Simulation summary

monoclinic palladium diselenide
functional: Boltzmann equation in r2SCAN
off-diagonal fraction κOD/κL at 300 K (BTE, r2SCAN): 0.73 %
lattice thermal conductivity anisotropy κ_max/κ_min at 300 K (r2SCAN): 2.33
smallest principal value of the lattice thermal conductivity tensor at 300 K calculated with the r²SCAN functional: 4.92 W/(m·K)
mean phonon Γ/ω (r2SCAN, 300 K): 0.6 %
average lattice thermal conductivity at 300 K from the Boltzmann transport equation with r2SCAN: 8.26 W/(m·K)
measured: PdSe2 (Pbca): thermal conductivity = 25.35 W/(m K) (nanostructure, 7.2 nm, in the basal plane, 295 K, micro-Raman thermometry)